{"formula": "CrTa2S2", "sg": "I4/mmm", "case": "double counting: fixed, bands: pbesol, kelvin: 600", "xc": "PBEsol+DMFT at 600 K with a fixed double counting, paramagnetic", "gap in the paramagnetic DMFT spectral function [eV]": 0.0, "correlation-induced mass enhancement calculated with DMFT": 1.07, "γ per formula unit (DMFT) [mJ/(mol K²)]": 6.8, "long-time local moment from DMFT [μ_B]": 0.12, "largest instantaneous local magnetic moment along one axis from DMFT [μ_B]": 1.63}
{"formula": "Fe2Si", "sg": "P-3m1", "case": "u: 7.4, j: 0.88, double counting: fixed, bands: r2scan, kelvin: 640", "xc": "r²SCAN+DMFT at 640 K with U = 7.4 eV, J = 0.88 eV and a fixed double counting, paramagnetic", "gap in the paramagnetic DMFT spectral function [eV]": 0.0, "maximum persistent local magnetic moment along one axis in the paramagnetic state (DMFT) [μ_B]": 2.27, "largest instantaneous local magnetic moment along one axis from DMFT [μ_B]": 2.57}
{"formula": "Mn2Ga5", "sg": "P4/mbm", "xc": "r²SCAN+DMFT at 600 K with a fixed double counting, paramagnetic", "gap in the paramagnetic DMFT spectral function [eV]": 0.0, "largest instantaneous local magnetic moment along one axis from DMFT [μ_B]": 2.78, "maximum persistent local magnetic moment along one axis in the paramagnetic state (DMFT) [μ_B]": 2.20}
{"formula": "Mg3MnNi2", "sg": "Fd-3m", "xc": "PBEsol+DMFT at 600 K with a fixed double counting, paramagnetic", "gap in the paramagnetic DMFT spectral function [eV]": 0.0, "largest instantaneous local magnetic moment along one axis from DMFT [μ_B]": 3.37, "maximum persistent local magnetic moment along one axis in the paramagnetic state (DMFT) [μ_B]": 3.16}
{"formula": "CoCu", "sg": "P-6m2", "xc": "PBEsol+DMFT at 600 K with a fixed double counting, paramagnetic", "gap in the paramagnetic DMFT spectral function [eV]": 0.0, "correlation-induced mass enhancement calculated with DMFT": 2.77, "γ per formula unit (DMFT) [mJ/(mol K²)]": 33.3, "largest instantaneous local magnetic moment along one axis from DMFT [μ_B]": 1.65, "maximum persistent local magnetic moment along one axis in the paramagnetic state (DMFT) [μ_B]": 1.00}
{"formula": "ZrNbMn3Al", "sg": "P-3m1", "case": "double counting: fixed, bands: r2scan, kelvin: 600", "xc": "r²SCAN+DMFT at 600 K with a fixed double counting, paramagnetic", "gap in the paramagnetic DMFT spectral function [eV]": 0.0, "maximum persistent local magnetic moment along one axis in the paramagnetic state (DMFT) [μ_B]": 0.99, "largest instantaneous local magnetic moment along one axis from DMFT [μ_B]": 2.28}
{"formula": "Ruddlesden-Popper Sr3Mo2O7", "sg": "I4/mmm", "case": "u: 3.7, double counting: following, bands: r2scan, kelvin: 600", "xc": "r²SCAN+DMFT at 600 K with U = 3.7 eV, paramagnetic", "gap in the paramagnetic DMFT spectral function [eV]": 0.0, "maximum persistent local magnetic moment along one axis in the paramagnetic state (DMFT) [μ_B]": 0.74, "largest instantaneous local magnetic moment along one axis from DMFT [μ_B]": 1.81}
{"formula": "Fe5Ni2", "sg": "I4/mmm", "xc": "PBEsol+DMFT at 600 K with a fixed double counting, paramagnetic", "gap in the paramagnetic DMFT spectral function [eV]": 0.0, "largest instantaneous local magnetic moment along one axis from DMFT [μ_B]": 2.59, "maximum persistent local magnetic moment along one axis in the paramagnetic state (DMFT) [μ_B]": 2.25}
{"formula": "LuTaC2", "sg": "R-3m", "xc": "r²SCAN+DMFT at 600 K with a fixed double counting, paramagnetic", "gap in the paramagnetic DMFT spectral function [eV]": 0.0, "correlation-induced mass enhancement calculated with DMFT": 1.01, "γ per formula unit (DMFT) [mJ/(mol K²)]": 1.3, "instantaneous local moment (DFT+DMFT) [μ_B]": 1.572, "long-time local moment from DMFT [μ_B]": 0.00}
{"formula": "4H-SrMnO3", "sg": "P63/mmc", "case": "double counting: following, bands: pbesol, kelvin: 600", "xc": "PBEsol+DMFT at 600 K with no U on the anions, paramagnetic", "gap in the paramagnetic DMFT spectral function [eV]": 1.35, "maximum persistent local magnetic moment along one axis in the paramagnetic state (DMFT) [μ_B]": 2.73, "largest instantaneous local magnetic moment along one axis from DMFT [μ_B]": 2.99, "experiment": "SrMnO3 (4H hexagonal perovskite, P63/mmc): band gap = 2.5 eV (film, UV-Vis transmission)"}
{"formula": "ScHf7NiPd9Sn8", "sg": "R3m", "case": "double counting: fixed, bands: r2scan, kelvin: 600", "xc": "r²SCAN+DMFT at 600 K with a fixed double counting, paramagnetic", "gap in the paramagnetic DMFT spectral function [eV]": 0.0, "correlation-induced mass enhancement calculated with DMFT": 1.06, "γ per formula unit (DMFT) [mJ/(mol K²)]": 23.8, "maximum persistent local magnetic moment along one axis in the paramagnetic state (DMFT) [μ_B]": 0.14, "largest instantaneous local magnetic moment along one axis from DMFT [μ_B]": 0.91}
{"formula": "Ti8MnAl7", "sg": "I4/mmm", "case": "double counting: fixed, kelvin: 600", "xc": "PBEsol+DMFT at 600 K with a fixed double counting, paramagnetic", "gap in the paramagnetic DMFT spectral function [eV]": 0.0, "correlation-induced mass enhancement calculated with DMFT": 1.30, "γ per formula unit (DMFT) [mJ/(mol K²)]": 46.6, "maximum persistent local magnetic moment along one axis in the paramagnetic state (DMFT) [μ_B]": 0.40, "largest instantaneous local magnetic moment along one axis from DMFT [μ_B]": 2.05}
{"formula": "HfTaFe4", "sg": "F-43m", "case": "double counting: fixed, bands: r2scan, kelvin: 600", "xc": "r²SCAN+DMFT at 600 K with a fixed double counting, paramagnetic", "gap in the paramagnetic DMFT spectral function [eV]": 0.0, "maximum persistent local magnetic moment along one axis in the paramagnetic state (DMFT) [μ_B]": 0.70, "largest instantaneous local magnetic moment along one axis from DMFT [μ_B]": 1.93}
{"formula": "MnFe4N5", "sg": "I-4m2", "xc": "r²SCAN+DMFT at 600 K, paramagnetic", "gap in the paramagnetic DMFT spectral function [eV]": 0.0}
{"formula": "Mn3RuN", "sg": "Pm-3m", "case": "double counting: fixed, bands: r2scan, kelvin: 600", "xc": "r²SCAN+DMFT at 600 K with a fixed double counting, paramagnetic", "gap in the paramagnetic DMFT spectral function [eV]": 0.0, "maximum persistent local magnetic moment along one axis in the paramagnetic state (DMFT) [μ_B]": 2.78, "largest instantaneous local magnetic moment along one axis from DMFT [μ_B]": 3.15}
{"formula": "Fe2Co13", "sg": "I4/mmm", "case": "double counting: fixed, bands: r2scan, kelvin: 600", "xc": "r²SCAN+DMFT at 600 K with a fixed double counting, paramagnetic", "gap in the paramagnetic DMFT spectral function [eV]": 0.0, "maximum persistent local magnetic moment along one axis in the paramagnetic state (DMFT) [μ_B]": 2.32, "largest instantaneous local magnetic moment along one axis from DMFT [μ_B]": 2.62}
{"formula": "TiPt6Cu5", "sg": "Cmmm", "xc": "r²SCAN+DMFT at 600 K with a fixed double counting, paramagnetic", "gap in the paramagnetic DMFT spectral function [eV]": 0.0, "correlation-induced mass enhancement calculated with DMFT": 1.00, "γ per formula unit (DMFT) [mJ/(mol K²)]": 10.0, "largest instantaneous local magnetic moment along one axis from DMFT [μ_B]": 1.51, "maximum persistent local magnetic moment along one axis in the paramagnetic state (DMFT) [μ_B]": 0.00}
{"formula": "Ni2Pd4Cu3", "sg": "I4/mmm", "case": "double counting: fixed, bands: pbesol, kelvin: 600", "xc": "PBEsol+DMFT at 600 K with a fixed double counting, paramagnetic", "gap in the paramagnetic DMFT spectral function [eV]": 0.0, "maximum persistent local magnetic moment along one axis in the paramagnetic state (DMFT) [μ_B]": 0.64, "largest instantaneous local magnetic moment along one axis from DMFT [μ_B]": 1.07}
{"formula": "Ti7TaC8", "sg": "Fm-3m", "xc": "r²SCAN+DMFT at 600 K with a fixed double counting, paramagnetic", "gap in the paramagnetic DMFT spectral function [eV]": 0.0, "correlation-induced mass enhancement calculated with DMFT": 1.05, "γ per formula unit (DMFT) [mJ/(mol K²)]": 6.3, "largest instantaneous local magnetic moment along one axis from DMFT [μ_B]": 1.48, "maximum persistent local magnetic moment along one axis in the paramagnetic state (DMFT) [μ_B]": 0.05}
{"formula": "Ca2La4Ni3N6", "sg": "Immm", "case": "double counting: fixed, bands: pbesol, kelvin: 600", "xc": "PBEsol+DMFT at 600 K with a fixed double counting, paramagnetic", "gap in the paramagnetic DMFT spectral function [eV]": 0.0, "correlation-induced mass enhancement calculated with DMFT": 2.47, "γ per formula unit (DMFT) [mJ/(mol K²)]": 56.4, "maximum persistent local magnetic moment along one axis in the paramagnetic state (DMFT) [μ_B]": 0.57, "largest instantaneous local magnetic moment along one axis from DMFT [μ_B]": 1.10}
{"formula": "Mn2Al9", "sg": "C2/m", "case": "double counting: fixed, bands: r2scan, kelvin: 600", "xc": "r²SCAN+DMFT at 600 K with a fixed double counting, paramagnetic", "gap in the paramagnetic DMFT spectral function [eV]": 0.0}
{"formula": "DyFeAl4", "sg": "Pmma", "xc": "r²SCAN+DMFT at 600 K with a fixed double counting, paramagnetic", "remark": "4f levels left out; 4f moments left out", "gap in the paramagnetic DMFT spectral function [eV]": 0.0, "correlation-induced mass enhancement calculated with DMFT": 1.22, "γ per formula unit (DMFT) [mJ/(mol K²)]": 7.6, "largest instantaneous local magnetic moment along one axis from DMFT [μ_B]": 1.64, "maximum persistent local magnetic moment along one axis in the paramagnetic state (DMFT) [μ_B]": 0.23}
{"formula": "Ti2MoGe2", "sg": "P4/mbm", "xc": "PBEsol+DMFT at 600 K with a fixed double counting, paramagnetic", "gap in the paramagnetic DMFT spectral function [eV]": 0.0, "correlation-induced mass enhancement calculated with DMFT": 1.15, "γ per formula unit (DMFT) [mJ/(mol K²)]": 4.7, "instantaneous local moment (DFT+DMFT) [μ_B]": 1.76, "long-time local moment from DMFT [μ_B]": 0.09}
{"formula": "BaFe2O4", "sg": "Cmc21", "case": "double counting: following, kelvin: 600", "xc": "r²SCAN+DMFT at 600 K, paramagnetic", "gap in the paramagnetic DMFT spectral function [eV]": 3.5, "maximum persistent local magnetic moment along one axis in the paramagnetic state (DMFT) [μ_B]": 4.61, "largest instantaneous local magnetic moment along one axis from DMFT [μ_B]": 4.65}